Calculated properties

| Formula | Space group | Theory | V/N [Å³/atom] | measured |
|---|---|---|---|---|
| V3Re4 | R-3 | r2SCAN | 14.0 | - |
| YTaC2 | R-3m, #166 | r2SCAN | 13.2 | - |
| shirokshinite (K0.5Na0.5MgSi2O5F) | - | r2SCAN | 12.1 | volume = 12.02 Å³/atom (diffraction) |
| Ba2PdGa | R3m | PBEsol | 36.6 | - |
| ordered Cs0.5Rb0.5O2 | C2/m, #12 | r2SCAN | 21.5 | - |
| La8Ir5Cu | I-4, #82 | r2SCAN | 26.3 | - |
| CuAg2Ge2Si3P6 | I-42m, #121 | r2SCAN | 18.4 | - |
| Co3Ni12Cu | P4/mmm, #123 | r2SCAN | 10.6 | - |